Computed values

With PBEsol, harmonic, we obtain for rhombohedral LuCuO2 (#166) (element: Cu) an upper bound over lower bound of the lowest phononic bandgap from DFT-PBEsol (taken as 1 without a gap) of 1.12, a phonon zero-point energy (ZPE) with the PBEsol functional of 54.3 meV atom⁻¹, a harmonic lattice entropy at 298 K from PBEsol phonons of 107.2 J/(mol K), a normalized first moment of the Cu partial phonon DOS (PBEsol) of 154 1/cm, a mean force constant of Cu (PBEsol) of 176 N/m and a Cu RMS thermal displacement per Cartesian direction at 0 K from PBEsol of 0.0528 angstrom.
Calculations on tetragonal YHgTlPb (#131) with PBEsol, quasi-harmonic to first order, at constant pressure, with the electrons' part, if any yield a molar heat capacity Cp at 300 K using the PBEsol functional of 104.0 J/(mol K).
With a learned potential, harmonic, on a structure that the potential relaxed and DFT didn't, we obtain for Ca3In2P4 (Pnnm) an ω_upper/ω_lower of the lowest phonon gap (MLIP, 1 if none) of 1, a zero-point energy from a machine-learned potential of 36.3 meV atom⁻¹ and a MLIP vibrational entropy S_vib at 298 K of 274.5 J/(mol K).
Calculations on manganosite (manganese monoxide) (MnO) with harmonic phonons (r2SCAN+U, with PBEsol+U's Born charges) yield a first phononic bandgap edge ratio f_upper/f_lower from r2SCAN+U (1 when there is no gap) of 1, an E_ZPE (r²SCAN+U) of 49.6 meV atom⁻¹, a lattice vibrational entropy at 298 K from r²SCAN+U harmonic phonons of 46.0 J/(mol K) and a phonon heat capacity at 298 K in the harmonic approximation (r2SCAN+U) of 42.8 J/(mol K). Experimentally, MnO (Fm-3m) has a standard entropy of 14.3 cal/(mol K) (298 K, nonstoichiometric compound) and a heat capacity of 45.4 J/(mol K) (298.15 K, evaluated compilation).
Calculations on MgAgAs-type TiPtGe with DFT (PBEsol) yield a lowest optical-branch frequency at the BZ center (negative for an imaginary mode) of 198.3 1/cm, an αV/3 (300 K) of 6.968 ×10⁻⁶ K⁻¹, a Grüneisen parameter at 300 K of 1.586, a molar heat capacity at constant pressure and 300 K of 69.93 J/(mol K) and an entropy at 298.15 K of 91.05 J/(mol K).
Calculations on rock-salt strontia (SrO) (at a pressure of 3 GPa) with DFT (PBEsol) yield an αV/3 (300 K) of 10.58 ×10⁻⁶ K⁻¹, a Grüneisen parameter at 300 K of 1.517, a molar heat capacity at constant pressure and 300 K of 45.14 J/(mol K) and an entropy at 298.15 K of 52.74 J/(mol K). In experiments on SrO (Fm-3m) at ambient pressure, the linear thermal expansion coefficient is 13.3 10⁻⁶/K (273 to 1473 K), the heat capacity is 45.4 J/(mol K) (300 K) and the standard entropy is 54.4 J/(mol K) (298 K). In experiments on SrO (rock salt, Fm-3m) at ambient pressure, the Grüneisen parameter is 1.733 (296 K, thermodynamic, from expansion, bulk modulus and heat capacity).
With PBEsol, quasi-harmonic to first order, at constant pressure, with the electrons' part, if any, we obtain for tetragonal NaAu2Si2 (#139) a molar heat capacity Cp at 300 K using the PBEsol functional of 121.5 J/(mol K).
Calculations on tetragonal SrCaO2 (#123) with DFT (PBEsol) yield an αV/3 (300 K) of 14.78 ×10⁻⁶ K⁻¹, a Grüneisen parameter at 300 K of 1.926, a molar heat capacity at constant pressure and 300 K of 90.20 J/(mol K) and an entropy at 298.15 K of 100.48 J/(mol K).
Calculations on Ti2MoH2 (I4/mmm) (element: Mo) with PET-OMAD, harmonic (on a structure that the potential relaxed and DFT didn't) yield an ω_upper/ω_lower of the lowest phonon gap (MLIP, 1 if none) of 3.55, a zero-point energy from a machine-learned potential of 112.4 meV atom⁻¹, a MLIP vibrational entropy S_vib at 298 K of 84.0 J/(mol K), a lattice specific heat Cv at 298 K (harmonic phonons, ML potential) of 74.0 J/(mol K), a molybdenum phonon band centre from a machine-learned interatomic potential of 200 1/cm and a one-dimensional root-mean-square displacement of molybdenum at 298 K (MLIP) of 0.060 angstrom.
Calculations on BaZn2Si2 (I4/mmm) with PET-OMAD-S (machine-learned potential) yield a lowest optical-branch frequency at the BZ center (negative for an imaginary mode) of 73.02 1/cm, an αV/3 (300 K) of 20.68 ×10⁻⁶ K⁻¹, a Grüneisen parameter at 300 K of 2.094, a molar heat capacity at constant pressure and 300 K of 121.40 J/(mol K) and an entropy at 298.15 K of 171.55 J/(mol K).
Calculations on Heusler ZrNi2In (Fm-3m) with DFT (PBEsol) yield a lowest optical-branch frequency at the BZ center (negative for an imaginary mode) of 106.6 1/cm, an αV/3 (300 K) of 11.83 ×10⁻⁶ K⁻¹, a Grüneisen parameter at 300 K of 2.080, a molar heat capacity at constant pressure and 300 K of 99.76 J/(mol K) and an entropy at 298.15 K of 146.64 J/(mol K).
Calculations on cubic LiH (lithium hydride) (#225) with PET-OMAD-S (machine-learned potential) (remark: doubtful) yield an αV/3 (300 K) of 11.16 ×10⁻⁶ K⁻¹, a Grüneisen parameter at 300 K of 0.449, a molar heat capacity at constant pressure and 300 K of 27.56 J/(mol K) and an entropy at 298.15 K of 18.636 J/(mol K). When it is measured, the linear thermal expansion coefficient is 47.5 10⁻⁶/K (polycrystal, 300 to 644 K, mean, pressed rods, dilatometry), the heat capacity is 28.1 J/(mol K) (300 K) and the standard entropy is 20 J/(mol K) (298.15 K, evaluated compilation).
Calculations on tetragonal K3BaHTe2 (#107) (element: Ba) with PET-MAD, harmonic (on a structure that the potential relaxed and DFT didn't) yield an ω_upper/ω_lower of the lowest phonon gap (MLIP, 1 if none) of 3.86, a zero-point energy from a machine-learned potential of 33.6 meV atom⁻¹, a MLIP vibrational entropy S_vib at 298 K of 289.1 J/(mol K), a lattice specific heat Cv at 298 K (harmonic phonons, ML potential) of 156.8 J/(mol K), a barium phonon band centre from a machine-learned interatomic potential of 71 1/cm and a one-dimensional root-mean-square displacement of barium at 298 K (MLIP) of 0.129 angstrom.
With DFT (PBEsol), we obtain for CsCl-type ScPd an αV/3 (300 K) of 13.20 ×10⁻⁶ K⁻¹, a Grüneisen parameter at 300 K of 2.118, a molar heat capacity at constant pressure and 300 K of 49.96 J/(mol K) and an entropy at 298.15 K of 79.36 J/(mol K).
With DFT (PBEsol), we obtain for hexagonal lanthanum(III) oxide (La2O3) (#164) (at a pressure of 2 GPa) a lowest optical-branch frequency at the BZ center (negative for an imaginary mode) of 106.7 1/cm, an αV/3 (300 K) of 10.89 ×10⁻⁶ K⁻¹, a Grüneisen parameter at 300 K of 1.796, a molar heat capacity at constant pressure and 300 K of 108.90 J/(mol K) and an entropy at 298.15 K of 126.70 J/(mol K). When La2O3 (P-3m1) at ambient pressure is measured, the heat capacity is 108.8 J/(mol K) (298.15 K, evaluated compilation) and the standard entropy is 127.3 J/(mol K) (298.15 K, evaluated compilation). When La2O3 (hexagonal, P-3m1) at ambient pressure is measured, the linear thermal expansion coefficient is 11.9 10⁻⁶/K.
Calculations on rock-salt calcia (CaO) (#225) with DFT (PBE) yield an αV/3 (300 K) of 13.06 ×10⁻⁶ K⁻¹, a Grüneisen parameter at 300 K of 1.652, a molar heat capacity at constant pressure and 300 K of 43.48 J/(mol K) and an entropy at 298.15 K of 41.88 J/(mol K). Measurements on it find a linear thermal expansion coefficient of 13.6 10⁻⁶/K (293 to 1473 K), a Grüneisen parameter of 1.31, a heat capacity of 42.8 J/(mol K) (lime, 298 K) and a standard entropy of 38.1 J/(mol K) (298.15 K, evaluated compilation).
With DFT (PBEsol), we obtain for L10 AuCu (P4/mmm) (at 12 GPa) a lowest optical-branch frequency at the BZ center (negative for an imaginary mode) of 177.8 1/cm, an αV/3 (300 K) of 9.565 ×10⁻⁶ K⁻¹, a Grüneisen parameter at 300 K of 2.238, a molar heat capacity at constant pressure and 300 K of 48.94 J/(mol K) and an entropy at 298.15 K of 73.64 J/(mol K). Experiment gives AuCu (phase not stated) at ambient pressure a heat capacity of 11.9 cal/(mol K) (298.15 K) and a standard entropy of 19.1 cal/(mol K) (298.15 K). Experiment gives AuCu (ordered, face-centred tetragonal, P4/mmm) at ambient pressure a linear thermal expansion coefficient of 13.3 10⁻⁶/K (293 K).
With DFT (PBEsol), we obtain for rhombohedral HfMg2B6 (#166) an αV/3 (300 K) of 6.700 ×10⁻⁶ K⁻¹, a Grüneisen parameter at 300 K of 1.322, a molar heat capacity at constant pressure and 300 K of 148.32 J/(mol K) and an entropy at 298.15 K of 115.20 J/(mol K).
Calculations on cubic RbBaAs (#216) (element: Ba) with PET-OMat, harmonic (on a structure that the potential relaxed and DFT didn't) yield an ω_upper/ω_lower of the lowest phonon gap (MLIP, 1 if none) of 1, a zero-point energy from a machine-learned potential of 14.5 meV atom⁻¹, a MLIP vibrational entropy S_vib at 298 K of 154.2 J/(mol K), a lattice specific heat Cv at 298 K (harmonic phonons, ML potential) of 73.8 J/(mol K), a barium phonon band centre from a machine-learned interatomic potential of 65 1/cm and a one-dimensional root-mean-square displacement of barium at 298 K (MLIP) of 0.148 angstrom.
With DFT (PBEsol), we obtain for cubic KNa (#221) (remark: doubtful) an αV/3 (300 K) of 71.32 ×10⁻⁶ K⁻¹, a Grüneisen parameter at 300 K of 1.433, a molar heat capacity at constant pressure and 300 K of 54.90 J/(mol K) and an entropy at 298.15 K of 112.62 J/(mol K).
Calculations on CsCl-type ScAg with DFT (PBE) yield an αV/3 (300 K) of 14.74 ×10⁻⁶ K⁻¹, a Grüneisen parameter at 300 K of 1.770, a molar heat capacity at constant pressure and 300 K of 50.76 J/(mol K) and an entropy at 298.15 K of 85.62 J/(mol K).
With PET-OMAD-S (machine-learned potential), we obtain for B1 zinc(II) oxide (ZnO) an αV/3 (300 K) of 17.94 ×10⁻⁶ K⁻¹, a Grüneisen parameter at 300 K of 2.581, a molar heat capacity at constant pressure and 300 K of 45.04 J/(mol K) and an entropy at 298.15 K of 48.50 J/(mol K). In experiments on ZnO (Fm-3m), the linear thermal expansion coefficient is 15.9 10⁻⁶/K (nanostructure, 298 K, X-ray powder diffraction). In experiments on ZnO (P63mc), the Grüneisen parameter is 0.64 (298 K). In experiments on ZnO (hexagonal, P63mc), the heat capacity is 40.2 J/(mol K) (single crystal). In experiments on ZnO (wurtzite, P63mc), the standard entropy is 43.9 J/(mol K).
With PBEsol, harmonic, we obtain for CsErZnTe3 (Cmcm) a harmonic lattice entropy at 298 K from PBEsol phonons of 291.6 J/(mol K), a lowest phonon frequency at cell-doubling q-points (PBEsol, negative if imaginary) of 11 1/cm, a GGA-PBEsol frequency of the top Gamma-point phonon excluding the LO shift of 187 1/cm, a PBEsol mean phonon frequency ⟨ω⟩ of 93 1/cm, a phonon zero-point energy (ZPE) with the PBEsol functional of 17.3 meV atom⁻¹ and an upper bound over lower bound of the lowest phononic bandgap from DFT-PBEsol (taken as 1 without a gap) of 1.
Calculations on TiTaH4 (I41/amd) (element: H) with PET-MAD, harmonic, at constant volume, on a structure that the potential relaxed and DFT didn't yield a lattice specific heat Cv at 298 K (harmonic phonons, ML potential) of 56.4 J/(mol K).